First-principles data

Formula & Symmetry & System & Theory & Result & experimental value \\
\hline
V3Rh & Immm & - & r2SCAN & volume 13.2 Å³ per atom & V3Rh (Pm-3n): volume 13.54 Å³/atom (diffraction) \\
Ca2YAu6 & C2/m, no. 12 & - & r2SCAN & absorption of a small sphere in water (400 to 700 nm) 23 μm²/μm³; absorption of a small sphere in water (700 to 1350 nm) 6.0 μm²/μm³ & - \\
Zn3PdAg & C2/c, no. 15 & under 2.5 GPa & r2SCAN & lowest optical phonon at the zone centre (negative if imaginary) 47.84 cm⁻¹ & - \\
Y2PdGa6 & P-3m1 & - & r2SCAN & field gradient Vzz (Ga) 4.26 ×10²¹ V/m²; field gradient's asymmetry (Ga) 0.88; quadrupole coupling size (Ga) 17.6 MHz; highest NQR line (Ga) 9.88 MHz & - \\